When MgTi2O2(PO4)2 (P21/c) is measured, the band gap is 3.37 eV (powder, diffuse reflectance). Within DFT-HSE06, MgTi2O2(PO4)2 (P21/c) is found to have a calculated minimum direct energy gap of 5.18 eV and a calculated band-gap energy (incl. SOC) of 5.07 eV.
Within DFT-r2SCAN, tetragonal Ir$_3$NiCa$_2$Ge$_4$ (P-4m2) is found to have a Ni NQCC (absolute value) of 8.35 MHz and a highest Ni NQR frequency of 4.18 MHz.
Within r2SCAN with HSE06 band edges, the fluorine self-interstitial in cubic silver hexafluoroantimonate(V) (AgSbF$_6$) (Ia-3) (remark: further charges may be stable; From another starting structure this defect rearranged the whole cell, so a lower form exists, its energies are upper limits, and its levels may be wrong) is found to have a charge-state transition level (0/-) referenced to the VBM of 1.79 eV and a charge-state transition level (0/-) under the CBM of 1.94 eV.
Within DFT-HSE06, rhombohedral Ga$_2$ZnSc (R-3m) is found to have a calculated band gap of 0.00 eV.
Osmium-189 Mössbauer spectra of monoclinic OsSr$_2$N$_4$ (P2$_1$/m) was studied in DFT-r2SCAN, where its δ(Os) relative to the ¹⁸⁹Ir source equals -3.70 mm/s.
tetragonal Ga$_2$Ru$_2$YB (P4/mmm) was studied in DFT-r2SCAN, where its plasma frequency equals 3.32 eV, its rms electron group velocity at E$_F$ equals 4.91 ×10⁵ m/s, its ρ$_{0λ}$ product equals 23.0 ×10⁻¹⁶ Ω m², its smallest intraband plasma frequency equals 3.29 eV, its largest intraband plasma frequency equals 3.36 eV and its electrical resistivity times electron mean free path (ρ·λ) for transport along the best axis equals 21.6 ×10⁻¹⁶ Ω m².
The (01-12) surface of Zr5CN4 (R-3m) was studied in DFT-PBEsol, where its surface energy σ equals 2.14 J/m^2.
tetragonal SnPt$_3$La$_2$Si$_4$ (P-4m2) was studied in DFT-r2SCAN, where its total DOS at the Fermi energy calculated with SOC equals 0.27 per eV per atom.
Within DFT-r2SCAN, monoclinic In$_2$CuSb$_2$ (001) (P2$_1$/c) (film 5.6 angstroms in thickness) is found to have a work function φ of 4.04 eV.
tetragonal AuAgZrHf (P4mm) was studied in DFT-r2SCAN, where its hafnium 5d density of states at the Fermi energy per eV per hafnium atom equals 0.57, its zirconium 4d density of states at the Fermi energy per eV per zirconium atom equals 0.68, its silver 4d density of states at the Fermi energy per eV per silver atom equals 0.028 and its gold 5d density of states at the Fermi energy per eV per gold atom equals 0.045.
Cs6ScS4 (P63mc) was studied in r2SCAN+rVV10, where its asymmetry parameter of the electric field gradient at Sc equals 0.00.
monoclinic FeAgLaCaO$_6$ (Pc) was studied in r2SCAN+U, where its mean Ag Bader volume equals 13.4 Å³, its mean Ca Bader volume equals 11.5 Å³, its mean La Bader volume equals 17.5 Å³, its mean Fe Bader volume equals 7.4 Å³ and its mean O Bader volume equals 13.0 Å³.
Y2Co3Al (R-3m) was studied in DFT-r2SCAN, where its ΔE$_f$ equals -0.21 eV atom⁻¹.
monoclinic FeTl$_3$F$_6$ (P2$_1$/c) was studied in r2SCAN+U, where its calculated minimum direct energy gap equals 3.15 eV and its calculated band-gap energy (incl. SOC) equals 3.12 eV.
Within DFT (LDA), trigonal AlGa$_7$S$_8$ (P3m1) (+2% (0001) biaxial strain) is found to have an electron effective mass m* of 0.21 m_e.
Within DFT-HSE06, orthorhombic CdPdCa (001) (Pnma) (film 8.4 angstroms in thickness) is found to have a calculated band gap of 0.00 eV.